Task: estimate the GGA-PBE result for HfTaC2 (space group #123) (remark: doubtful).
Answer: energy of mixing from TaC and HfC in the Fm-3m structure -21.54 meV/atom

Task: estimate the r2SCAN+rVV10 result for VO2(ClO2) (space group Cmc21).
Answer: calculated band gap 0.82 eV

Task: estimate the PBEsol with the coupling to phonons result for Mo3Re (space group #166).
Answer: Sommerfeld coefficient γ 16.33 mJ/(mol K²)

Task: estimate the HSE06 result for Sr2LuPaO6 (space group #14).
Answer: calculated least direct gap 5.20 eV

Task: estimate the r2SCAN+rVV10 result for La2NiVO6 (space group #194).
Answer: net moment 0.30 μB/atom

Q: What does r2SCAN+U give for Cr3WO6 (space group #148)?
A: The density is 6.91 g/cm³.

Q: What does r²SCAN give for TiPt2Be (space group #194)?
A: The density is 12.82 g/cm³, the cohesive energy is 5.79 eV/atom and the states at Fermi level is 0.50 per eV per atom.

Q: What does r²SCAN give for MgAl2PbO6 (space group #123) (under 1.5 GPa pressure)?
A: The density of states within about 0.2 eV of the Fermi level is 0.625 states/eV per atom.

Q: What does r²SCAN give for Nb2Se3 (space group P21/m)?
A: The density is 6.80 g/cm³, the cohesive energy is 5.09 eV/atom and the states at Fermi level is 0.40 per eV per atom.
Experimentally, it has a density of 7.012 g/cm³ (Mo2S3 type, X-ray density, X-ray diffraction).

Task: estimate the r2SCAN+rVV10 result for vacancy-ordered double perovskite cesium tellurium bromide.
Answer: density 4.52 g/cm³, energy above competing phases -115 meV/atom and cohesive energy 2.69 eV/atom

Q: What does HSE06@PBE give for chalcopyrite magnesium silicon phosphide?
A: The calculated band gap is 1.93 eV.
In experiments on it, the band gap is 2.03 eV (chalcopyrite, 298 K, pseudodirect, E perpendicular to c, photoconductivity).

Q: What does PET-MAD-S 1.6+D3(BJ) (machine-learned potential) give for a nanosheet of SnPtS4 (space group #12) (number of layers: 1)?
A: The cleavage energy is 0.37 J/m2.

Task: estimate the r2SCAN+D3 result for La3GdO4Cl4 (space group P4mm).
Answer: energy of formation -3.54 eV/atom

Q: What does GGA-PBEsol give for anti-CdI2-type silver oxide?
A: The resistivity from phonons at 300 K (along c) is 33.72 μΩ cm, the electron-phonon coupling constant λ is 0.522 and the electrons' mean free path at 300 K is 3.194 nm.

Task: estimate the r²SCAN result for TaNbC2 (space group #187).
Answer: volume 11.6 Å³/atom

Q: What does GGA-PBEsol give for delafossite CuAlO2 (space group R-3m) (-2% biaxial strain in the (0001) plane)?
A: The volume is 9.6 Å³/atom.
As measured, unstrained CuAlO2 (R-3m) has a volume of 10.04 Å³/atom (diffraction).